Computed values

When tetragonal Ti-Co compound Ti2Co (space group I4/mmm) (uniaxially strained by +2.4% along [110]) is calculated with PBEsol+DMFT, the Sommerfeld constant is 9.369 mJ/(mol K²). Measurements on Ti2Co (Fd-3m) find a Sommerfeld coefficient of 5.85 mJ/(mol K²) (by heat capacity, on a single crystal).
We ran PBEsol+DMFT on orthorhombic Ca3Mn2CoRu3As6 (space group F222) and found that its Sommerfeld constant is 83.91 mJ/(mol K²).
We ran PBEsol+DMFT on monoclinic Ni2BiSbAs2 (space group P21) (same cell size and shape as Pt2BiSbAs2) and found that its Sommerfeld constant is 6.726 mJ/(mol K²).
We ran PBEsol+DMFT on CoAgPtNiAl4 (space group Pmmm) and found that its Sommerfeld constant is 12.104 mJ/(mol K²).
When VCoGe (space group Pnma) is calculated with PBEsol+DMFT, the Sommerfeld constant is 4.047 mJ/(mol K²).
We ran PBEsol+DMFT on Hf3NbAl2C2 (space group P3m1) and found that its Sommerfeld constant is 6.152 mJ/(mol K²).
We ran PBEsol+DMFT on LiTiSe2 (space group P-3m1) (at 4 GPa) and found that its Sommerfeld constant is 7.412 mJ/(mol K²).
We ran PBEsol+DMFT on D022 VAl3 (space group I4/mmm) and found that its Sommerfeld constant is 3.156 mJ/(mol K²).
We ran PBEsol+DMFT on orthorhombic iron gallium nitride Fe3GaN (space group Cmcm) (+1.5% (001) biaxial strain, out-of-plane dimension fixed) and found that its Sommerfeld constant is 111.25 mJ/(mol K²).
We ran PBEsol+DMFT on ScHf4Ti (space group Amm2) and found that its Sommerfeld constant is 11.406 mJ/(mol K²).
When the (110) surface of orthorhombic barium vanadium sulfide (BaVS3) (space group Cmc21) (film 23.0 angstroms in thickness) is calculated with PBEsol+DMFT, the Sommerfeld constant is 26.735 mJ/(mol K²).
We ran PBEsol+DMFT on tetragonal Sc-Os-Ni compound Sc2OsNi (space group P4/mmm) and found that its Sommerfeld constant is 3.852 mJ/(mol K²).